| formula | space group | system | theory | result | lab value |
|---|---|---|---|---|---|
| Fe6CoAl | P4/mmm | - | r2SCAN meta-GGA | magnetisation 2.15 T; spin polarisation at Fermi level -22 % | - |
| SrNi2Rh | R-3m | - | r2SCAN meta-GGA | density 6.63 g/cm³ | - |
| PtCrO2 | R-3m | - | HSE06 hybrid DFT | sizes of the largest moments within atomic spheres (Cr) 2.43 μB | - |
| Zn2SnSiP4 | I-4 | Al on Zn's site, site 2a at 0 0 0 | HSE06 hybrid DFT | transition level above valence band (+1/0) 1.91 eV; transition level below conduction band (+1/0) 0.04 eV | - |
| Zr6CoSi2 | P31m | Pt substituting for Co, 1 in 6 | SevenNet-l3i5 (machine-learned potential) | substitution energy -1.18 eV | - |
| Sc6AsP2Se3 | C2/m | - | r2SCAN meta-GGA | shear modulus 62.7 GPa; Young's modulus 153 GPa; Poisson ratio 0.22; density 4.47 g/cm³; hydrostatic bulk modulus 91.7 GPa; universal anisotropy index 0.35 | - |
| PbUO4 | Pbcm | H in an interstitial position (H_i), at the allowed chemical potentials that minimize its formation energy | r²SCAN with HSE06 band edges | formation energy with Fermi level at valence band top (charge +1) -1.37 eV; formation energy with Fermi level at valence band top (charge 0) 0.38 eV | - |
| Cu2MoSe4 | P-42m | for T = 300 K | r²SCAN+rVV10 | cubic forces at classical thermal displacements percent of harmonic 18; four phonon percent of heat carrying phonons scattering 11; tunnelling percent of conductivity 2 | - |
| Rb2Zn(H2P2O7)2·2H2O | P-1 | - | r2SCAN meta-GGA | elastic constant (C44) 11.1 GPa; elastic constant (C55) 7.2 GPa; elastic constant (C66) 8.4 GPa; elastic constant (C14) -0.2 GPa; elastic constant (C15) 2.0 GPa; elastic constant (C16) 6.4 GPa | - |
| Nb3Mo13 | Pm-3m | Re on the Mo site (Re_Mo) (site 3 of 4), 1 of 26 replaced | MACE-MPA-0 (machine-learned potential) | substitution energy 0.05 eV | - |
| NaCl(100)/CuInSe2(110) junction | - | - | r²SCAN+rVV10 with HSE06 band edges | valence offset (film less substrate) -3.37 eV; conduction offset (film less substrate) 2.57 eV | - |
| A15 Nb3Sn | Pm-3n | -1% uniaxial strain along [111] | r2SCAN meta-GGA | volume 18.6 Å³/atom | unstrained Nb3Sn (Pm-3n): volume = 18.42 Å³/atom (diffraction) |